Crystal & Space group & System & Functional & Result & lab value \\
\hline
Sc$_3$SnB & Pm-3m, cubic & - & PBEsol, quasi-harmonic to first order, at constant pressure, with the electrons' part, if any & isobaric heat capacity C$_p$ at room temperature (PBEsol) 110.5 J/(mol K) & - \\
CoMnF6 & R-3 & - & harmonic phonons (r2SCAN+U, with PBE+U's Born charges) & ω$_{upper}$/ω$_{lower}$ of the lowest-lying phonon gap (r2SCAN+U, 1 if none) 1.26; zero-point vibrational energy (ZPVE) calculated with r2SCAN+U 59.0 meV per atom; r2SCAN+U vibrational entropy S$_{vib}$ at 298 K 170.4 J/(mol K); phonon heat capacity at 298 K in the harmonic approximation (r2SCAN+U) 160.8 J/(mol K) & - \\
ruthenium diselenide (RuSe$_2$) & Pa-3, cubic & at 3 GPa & PBEsol & lowest ω$_{opt}$(Γ) (< 0 if imaginary) 136.8 cm⁻¹; mean linear thermal expansivity at room temperature 6.252 ppm/K; Grüneisen γ(300 K) 1.488; heat capacity C$_p$ at room temperature 68.67 J/(mol K); S at 298.15 K 78.54 J/(mol K) & RuSe2 (Pa-3) at ambient pressure: linear thermal expansion coefficient = 8.87 10⁻⁶/K (powder, 298 K, X-ray diffraction), heat capacity = 69.96 J/(mol K) (powder, 298.15 K, adiabatic calorimetry), standard entropy = 80.07 J/(mol K) (298.15 K, adiabatic calorimetry from 5 K) \\
La & Fm-3m & - & a learned potential, quasi-harmonic to first order, at constant pressure, on a structure that the potential relaxed and DFT didn't & constant-pressure heat capacity at room temperature from a machine-learning potential 24.8 J/(mol K) & La (hexagonal, P63/mmc): heat capacity = 26.2 J/(mol K) (298 K) \\
anti-Ruddlesden-Popper Ca4Sb2O & I4/mmm & - & r2SCAN+rVV10, harmonic, at constant volume & harmonic phonon specific heat C$_{ph}$ at 298 K using the r2SCAN functional 162.4 J/(mol K) & - \\
antifluorite K2O & Fm-3m & - & PET-OMAD-S (machine-learned potential) & lowest ω$_{opt}$(Γ) (< 0 if imaginary) 153.3 cm⁻¹; mean linear thermal expansivity at room temperature 40.50 ppm/K; Grüneisen γ(300 K) 2.089; heat capacity C$_p$ at room temperature 76.47 J/(mol K); S at 298.15 K 106.95 J/(mol K) & heat capacity = 77.4 J/(mol K) (298.15 K), standard entropy = 94.1 J/(mol K) (298 K) \\
Tb2Pd2In & Immm & - & a learned potential, quasi-harmonic to first order, at constant pressure, on a structure that the potential relaxed and DFT didn't & constant-pressure heat capacity at room temperature from a machine-learning potential 124.5 J/(mol K) & - \\
Heusler ScCu2In & Fm-3m & - & PET-OMAD-S (machine-learned potential) & lowest ω$_{opt}$(Γ) (< 0 if imaginary) 118.6 cm⁻¹; mean linear thermal expansivity at room temperature 16.66 ppm/K; Grüneisen γ(300 K) 2.015; heat capacity C$_p$ at room temperature 98.12 J/(mol K); S at 298.15 K 146.64 J/(mol K) & - \\